Calculated properties

PET-OMAD-S (machine-learned potential) run on zirconium monotelluride (P-6m2), uniaxial strain ε = -1.2% along [0001] finished: mean atomic volume = 23.4 A^3/atom; vs observed: unstrained ZrTe (P-6m2): volume 23.68 Å³/atom (diffraction)
r2SCAN+rVV10 run on NaBi(IO3)4 (Cc) finished: mean atomic volume = 15.3 A^3/atom; vs observed: volume 15.65 Å³/atom (273 K, diffraction)
r2SCAN+rVV10 run on BaUMoO7 (Cmcm) finished: mean atomic volume = 13.8 A^3/atom
r2SCAN+U run on Hg2GeO4 (Fddd) finished: mean atomic volume = 14.8 A^3/atom; vs observed: volume 14.35 Å³/atom (diffraction)
r2SCAN run on SrCdO2 (P4/mmm) finished: mean atomic volume = 15.1 A^3/atom
PBEsol run on TaRhAl2 (P4/mmm) finished: mean atomic volume = 15.0 A^3/atom
r2SCAN+rVV10 run on BaMg2CoH8 (Pmmm) finished: mean atomic volume = 10.6 A^3/atom
r2SCAN run on Ti2MoB4 (Pmmn) finished: mean atomic volume = 9.6 A^3/atom